{"formula": "Ba₃ThB₂₄", "sg": "Im3̄m", "xc": "r2SCAN", "width of the transparency window above the lowest plasmon [eV]": 0.00, "spectral width of the hyperbolic region [eV]": 0.00, "CIE 1976 a,b chroma": 3, "lightness L*": 58, "a* (+ red, − green)": -3, "CIE b*": -1}
{"formula": "CaTl2Pb", "sg": "I4/mmm", "case": "wavelength: 532, thickness: 10", "xc": "PBEsol", "smallest principal value of ħω_p [eV]": 5.53, "second-largest principal plasma energy ħω_p as a fraction of the largest": 0.85, "R(532 nm) [%]": 74, "localized surface plasmon resonance quality factor −ε1/ε2 at 532 nm": 1.13, "lightness L*": 89, "a* (+ red, − green)": -1}
{"formula": "Na₃SeF", "sg": "Pm3̄m", "xc": "HSE06+D3", "theoretical energy gap [eV]": 3.60}
{"formula": "Si₃KrO₆", "sg": "R3̄m", "xc": "r2SCAN", "mass density [g/cm^3]": 2.84, "energy relative to competing phases [meV atom⁻¹]": 55, "cohesive energy Ec [eV atom⁻¹]": 5.77}
{"formula": "TaC2O4", "sg": "Cm", "xc": "r²SCAN+rVV10", "cell volume per atom [Å^3/atom]": 14.5}
{"formula": "Al₃PS₃", "sg": "Pc", "xc": "r²SCAN+rVV10", "mass density [g/cm^3]": 2.32, "energy relative to competing phases [meV atom⁻¹]": 22, "cohesive energy Ec [eV atom⁻¹]": 4.52}
{"formula": "TaAs₂", "sg": "C2/m", "xc": "r2SCAN", "cell volume per atom [Å^3/atom]": 18.1}
{"formula": "Li12SrHg", "sg": "Fm-3c", "xc": "r2SCAN", "E_form [eV atom⁻¹]": -0.08}
{"formula": "Ba2OS", "sg": "R-3m", "xc": "r2SCAN", "E_form [eV atom⁻¹]": -2.51}
{"formula": "Sc₂Ti₂C", "sg": "P3̄m1", "xc": "r2SCAN", "E_form [eV atom⁻¹]": -0.38}
{"formula": "trigonal Se", "sg": "P3121", "xc": "HSE06", "theoretical energy gap [eV]": 1.63, "experiment": "band gap = 1.84 eV (gray, helical chains)"}
{"formula": "D024 HfPt₃", "sg": "P6₃/mmc", "xc": "PBE", "E_form [eV atom⁻¹]": -1.07, "experiment": "formation enthalpy = -513 kJ/mol (298 K)"}
{"formula": "Tl₂NiMnCl₆", "sg": "P4/mmm", "case": "double counting: following, kelvin: 600", "xc": "PBEsol+DMFT at 600 K", "magnetic-ion contribution to the states at the poorer edge of the DMFT gap (0 if there is no gap or a wide band sets it) [%]": 19}
{"formula": "Sc₄S₃N", "sg": "Pm3̄m", "xc": "LDA", "cell volume per atom [Å^3/atom]": 15.2}
{"formula": "Ta", "sg": "Im3̄m", "xc": "PBEsol", "λep": 0.940, "electron MFP at 300 K [nm]": 3.723, "experiment": "electron–phonon coupling constant = 0.67 (by McMillan's formula, inverted McMillan formula from Tc and the Debye temperature)"}
{"formula": "HfTa₂CN₂", "sg": "P3m1", "case": "lattice fixed to that of HfZr₂CN₂", "xc": "PBEsol", "avg. NN distance rNN [Å]": 2.259, "average distance from the Ta site to its 6 nearest neighbors [Å]": 2.266}